Calculated properties

According to optB88-vdW, Ag2Cu3Ni in P-3m1 (+2% strain applied along the [0001] axis) has a DOS near EF (about ±0.2 eV) of 0.478 states/eV per atom, an E_strain of 2.655 meV atom⁻¹ and an axial stress under uniaxial loading (tensile positive) of 2.785 GPa. At the DFT (r2SCAN) level, Al4Ag2Cu3 in Imm2 shows an average bond length from Ag to its 12 closest atoms of 2.733 angstrom. According to DFT (r2SCAN), Ti5CN4 in R-3m has a minimum over directions of the r2SCAN phonon-limited resistivity ρ at 300 K of 18.84 μΩ-cm. At the r2SCAN+rVV10 level, RhTlCl6 in C2 shows an electron band mass of 2.00 mₑ. According to DFT (r2SCAN), PdHf3 in P4/mmm has a hyperbolic bandwidth of 0.00 eV and an interband ε2 averaged over 800–2500 nm of 41. At the DFT (r2SCAN) level, Li2MgIn in Fm-3m shows an EPC constant λ of 0.38, a share of the total EPC constant due to the three lowest-frequency phonon branches of 51 %, a superconducting Tc of 0.17 K, an anisotropic Tc of 0.18 K, a Tc (McMillan) of 0.21 K and a Tc (Allen-Dynes) of 0.21 K. According to DFT (r2SCAN), Ca4PAsBr2 in P2/m has a static dielectric constant ε0 of 12. At the r2SCAN+rVV10 level, KIn3Cl6 in P21/c shows an electric field gradient (EFG) Vzz at potassium nuclei of 1.32 ×10²¹ V/m², a η of the EFG at K of 0.59, an absolute value of the nuclear quadrupole coupling constant of potassium of 1.92 MHz and a highest zero-field quadrupole resonance frequency of the K nuclei of 1.01 MHz. According to r2SCAN+rVV10 with HSE06 band edges, C on O's site in SI2O6 in C2/c (site 8f at 0.02 0.36 0.15, in equilibrium with the phases into which the crystal would decompose) (remark: further charges may be stable) has a formation energy with the Fermi level at midgap of 9.07 eV. According to DFT (r2SCAN), BiSrO2Cl in Cmcm (at 300 kelvin) has a median mean free path of heat carriers of 12 nm, a median vg of heat-carrying phonons of 2.1 km/s and a median relaxation time of heat-carrying phonons of 6.6 ps. At the DFT (r2SCAN) level, Pd2Mg3Ca in P6/mmm shows a g(EF) of 0.35 per eV per atom. At the r2SCAN+rVV10, an upper bound level, Li3Cu3In6Sn2S14 in P1 shows a ferroelectric double-well depth of 6.5 meV atom⁻¹. At the r2SCAN+U+rVV10 level, NiK6Cl8 in Fm-3m shows a spin splitting between the valence band edges of 0.29 eV and a CBM offset between the two spin channels of 1.23 eV. At the r2SCAN+U+rVV10 level, CrCoI6 in C2/c shows a Co-3d N(EF) per eV per Co atom of 0.26, a Cr-3d N(EF) per eV per Cr atom of 0.17 and an I-5p N(EF) per eV per I atom of 1.07. According to r2SCAN+rVV10, MgTl3Li3Cl8 in R-3m has a computed smallest valence-to-conduction band separation at the same k-point of 2.92 eV and a computed Eg (with SOC) of 2.19 eV. At the DFT (r2SCAN) level, SnNiLa4 in P21/m shows a mean La Bader volume of 28.7 Å³, a mean Ni Bader volume of 26.5 Å³ and a mean Sn Bader volume of 44.8 Å³. At the DFT (LDA) level, Cu2Sb-type MnAlGe in P4/nmm (-1% biaxial strain in the (110) plane) shows a computed band gap of 0.0 eV. Experimentally, unstrained MnAlGe (P4/nmm) has a band gap of 0 eV (metallic, no gap). According to HSE06 with spin–orbit coupling, TeSe3O in P1 has an intrinsic S at T = 900 K (DOS scattering model) of 714 μV K⁻¹. According to r2SCAN+rVV10, C13H11BrN2O in P-1 has a N 2p PDOS per atom integrated over occupied states of 3.5, a normalized first moment of the occupied N 2p projected density of states about the VBM of -3.83 eV, a Br 4p PDOS per atom integrated over occupied states of 5.0 and a normalized first moment of the occupied Br 4p projected density of states about the VBM of -2.57 eV. At the r2SCAN+rVV10 with HSE06 band edges level, MgPSe3/phosphorene bilayer shows a conduction-band offset (top layer minus the bottom layer) of 0.283 eV. According to r2SCAN+U, Ru2FeSr6O12 in C2/m has a crystal density of 5.60 g/cm3. According to hybrid DFT (HSE06), Cs2PdI2Cl4 in I4/mmm has a high-frequency dielectric constant of 5.93, a refractive index n of 2.43, a Δn of 1.334, a normal-incidence reflectance below the band gap of 0.174 and an electronic polarizability αe of 42.7 Å³ per formula unit. According to r2SCAN with HSE06 band edges, iron at an interstitial site in 4H-silicon carbide has a (+2/+1) charge transition level above the VBM of 1.32 eV, a (+2/+1) charge transition level below the CBM of 1.82 eV, a (+1/0) charge transition level above the VBM of 1.69 eV, a (+1/0) charge transition level below the CBM of 1.45 eV and a (0/−1) charge transition level below the CBM of 0.69 eV. According to DFT (r2SCAN), K2AuH5 in I4mm has a computed band gap of 1.9 eV.